DFT results

1. LaTaO4 in Cmc21: r2SCAN's bands fitted to HSE06's (with spin-orbit coupling) band gap of the bands used, in HSE06 with spin-orbit coupling 4.85 eV
2. MoRh4Zn3 in P4/mmm: r2SCAN unscreened plasma energy of free electrons 3.10 eV, least unscreened plasma energy over polarisations 2.74 eV, lowest plasmon 13.81 eV, sunlight absorbed by an opaque piece 40 %, daylight through a 10 nm film 11 %, width of hyperbolic range 0.00 eV
3. LiSrHg2F8 in P-1: r2SCAN sizes of spin moments (with spin-orbit coupling, Hg) 0.16 μB, net spin moment (with spin-orbit coupling) 0.96 μB per formula unit
4. TiCu3Al in Cmcm: G0W0@r2SCAN lifetime of electrons at 2 eV by G0W0 3.0 fs, inelastic mean free path of electrons at 2 eV by G0W0 1.2 nm, inelastic mean free path of electrons at 5 eV by G0W0 0.6 nm, lifetime of holes at 2 eV by G0W0 8.3 fs, inelastic mean free path of holes at 2 eV by G0W0 2.8 nm
5. SrAlB3O7 in Cmme: r2SCAN (remark: without LO-TO splitting) top optical phonon 1227 cm-1
6. SrCu5 in F-43m: HSE06 volume 16.1 Å³/atom; vs observed: SrCu5 (P6/mmm): volume 16.21 Å³/atom (diffraction)
7. Ca3CdCl8 in R-3m: r2SCAN+rVV10 shifted to the HSE06 gap refractive index at long wavelengths 1.71, electronic permittivity 2.94, refractive index at 589 nm 1.74, birefringence at long wavelengths 0.040, birefringence at 589 nm 0.042, Abbe number 43
8. beta-PbO in Pbcm, Pm on Pb's site, in the growth that favours it most: r2SCAN+rVV10 with HSE06 band edges formation energy with Fermi level in mid gap 0.85 eV